Calculated properties

[r2SCAN shifted to the HSE06 gap] bismuth sulfate (Bi2(SO4)3) (space group P2_1/c): n(589 nm) at 7° from c = 1.78, refractive index at 589 nm for light polarized almost perpendicular to the bc plane = 1.80, refractive index for 589 nm light polarised parallel to the b-axis = 1.80
[r2SCAN+rVV10] Cu3Nb2N3S (space group P1): formation energy = -0.66 eV atom⁻¹
[r²SCAN] Cd2SiAs4 (space group I-4): crystallographic density D_x = 5.42 g/cm³, energy relative to the most stable decomposition products = 239 meV atom⁻¹, energy of cohesion = 2.55 eV atom⁻¹, D(E_F) = 0.37 per eV per atom
[r²SCAN] Sc2InN (space group R-3m): free-carrier plasma frequency = 4.42 eV, √⟨v_F²⟩ = 4.98 ×10⁵ m/s, bulk resistivity × electron mean free path = 13.3 ×10⁻¹⁶ Ω m², lowest Drude plasma frequency = 2.83 eV, largest principal plasma frequency = 5.03 eV, resistivity–mean free path product along the best axis = 10.5 ×10⁻¹⁶ Ω m²
[revTPSS] inverse Heusler Fe2CoSi (space group F-43m): formation energy = -0.46 eV atom⁻¹
[r2SCAN+U+rVV10] CaCuGe2O6 (space group C2/c): net spin moment = 0.00 μB per atom
[BEEF-vdW] V4S5Te3 (space group P3m1): formation energy = -0.63 eV atom⁻¹
[r²SCAN] La2CoRuGe2 (space group P-4m2): average volume of lanthanum atoms by Bader partitioning = 25.6 Å^3, average volume of cobalt atoms by Bader partitioning = 13.8 Å^3, average volume of ruthenium atoms by Bader partitioning = 18.2 Å^3, average volume of germanium atoms by Bader partitioning = 22.4 Å^3
[r2SCAN+rVV10] La2Tc2Br (space group P63/mmc): V_zz(La) = 0.47 ×10²¹ V/m², electric field gradient asymmetry η at the lanthanum nucleus = 0.00, magnitude of e²qQ/h at the La site = 2.35 MHz, highest nuclear quadrupole resonance frequency of lanthanum = 0.503 MHz, V_zz(Tc) = -3.57 ×10²¹ V/m², electric field gradient asymmetry η at the technetium nucleus = 0.00
[r²SCAN] Y3Ga3Ge2 (space group Cmcm): Bader partial charge averaged over Y sites = 1.58 e, Bader partial charge averaged over Ga sites = -0.72 e, Bader partial charge averaged over Ge sites = -1.30 e
[r2SCAN shifted to the HSE06 gap] Li3BiO4 (space group P4_2/mnm): n_o(589 nm) = 2.19, n (E ∥ c, λ = 589 nm) = 2.15
[HSE06] GeSi12C3 (space group P1), neutral V_Si center (site 4 of 12), pure-element reservoirs, 32-atom supercell (remark: doubtful: it includes the strain energy of another functional's geometry): formation enthalpy = 1.17 eV
[r²SCAN] Pd3In2S2 (space group R-3m): density of states at the Fermi energy = 0.37 per eV per atom
[r²SCAN] Ni2Pd3 (space group R-3m): maximum on-site magnetic moment = 1.11 μB, volume magnetization μ_0M = 0.00 T, spin polarization ratio at the Fermi energy (absolute value) = 0.00 %, min(E_non-FM) − E_FM = -7 meV per magnetic atom
[r2SCAN+U] Na5Fe3F14 (space group P2_1/c): energy above the hull (EAH) = 9 meV atom⁻¹, crystallographic density D_x = 3.27 g/cm³ [experiment: Na5Fe3F14 (high-temperature phase): density = 3260 kg/m³]
[r2SCAN+D3(BJ)] indium trihydride (InH3) (space group Immm): crystallographic density D_x = 4.205 g/cm³, nearest-neighbor distance averaged over all atoms = 1.932 Å, lattice parameter along the a axis = 2.989 Å, unit-cell edge length b = 3.774 Å, ⟨d⟩ from the In site to its 6 NNs = 1.947 Å
[r2SCAN+rVV10] Ti-ended Ti2SC(0001) with a Nb(110) overlayer: ideal work of separation = 4.15 J/m^2, min(W_sep, 2γ_metal) = 4.15 J/m^2, Young contact angle θ_Y = 47.7 degrees, film–substrate separation = 2.53 Å
[HSE06] LaxY1−xVO3 (x = 0.5) (space group P2_1/c), randomly mixed alloy: calculated energy gap = 2.59 eV
[r²SCAN] Ce4AlSi3O16 (space group P-4m2): formation energy = -3.24 eV atom⁻¹
[r2SCAN+rVV10 with HSE06 band edges] rhombohedral InSe(0001)/monoclinic SrAl4O7(100) junction: ΔE_v (InSe relative to SrAl4O7) = 0.861 eV, ΔE_c (InSe relative to SrAl4O7) = -3.61 eV
[r²SCAN] NdNb2O6F (110) surface (space group Imma) (remark: 4f levels left out): surface ionisation energy = 7.44 eV
[r²SCAN] MnPd6Au2 (space group P-1): abs(m_spin) on Mn (SOC) = 4.26 μB
[r2SCAN+SOC] KGaOS (space group Pmc2_1): spin-splitting energy ΔE (VB) = 0.00 meV, energy separation of the spin-split conduction bands = 0.00 meV
[r²SCAN] MnCo2Al4 (space group R-3m): manganese 3d density of states at the Fermi energy per eV per manganese atom = 0.32, cobalt 3d density of states at the Fermi energy per eV per cobalt atom = 0.57, aluminum 3p density of states at the Fermi energy per eV per aluminum atom = 0.15
[r²SCAN] Nb2GeSiSb2 (space group P-4m2): interband ε_2 averaged over 800–2500 nm = 13
[HSE06+D3] Ca3Ti2O7 (space group Cmc21): calculated minimum direct energy gap = 4.16 eV, crystallographic density D_x = 3.94 g/cm³, energy relative to the most stable decomposition products = 13 meV atom⁻¹ [experiment: band gap = 3.94 eV (single crystal, 300 K, optical absorption), density = 3.75 g/cm³ (annealed at 1200 C)]
[r²SCAN] Pa2MgSb2N2 (space group C2/m): effective hole mass along a direction 2° from the a axis = 0.29 mₑ, effective mass of holes at 2° to the ab-plane normal = 0.70 mₑ, effective mass of holes in the b direction = 4.2 mₑ
[PBEsol] MgZnSeTe (space group R3m): Debye temperature from elastic constants = 217.8 K
[r²SCAN] MgZn3STe3 (space group Pmm2): crystallographic density D_x = 4.839 g/cm³, nearest-neighbor distance averaged over all atoms = 2.535 Å, lattice parameter along the a axis = 4.252 Å, unit-cell edge length b = 8.606 Å, lattice constant c = 5.959 Å, average nearest-neighbor distance around Te (CN = 4) = 2.681 Å
[r²SCAN] Ba3As2O6 (space group P-1): frequency of the most intense IR-active phonon = 641 cm⁻¹, maximum IR mode intensity = 775 km/mol, infrared intensity sum = 6376 km/mol, highest infrared-active longitudinal optical mode frequency = 752 cm⁻¹
[HSE06] MgTi4O8 (space group F-43m): calculated minimum direct energy gap = 1.40 eV
[PBEsol] RbMnP (101) surface (space group P4/nmm), t_film = 14.5 Å: net spin moment = 0.65 μB per atom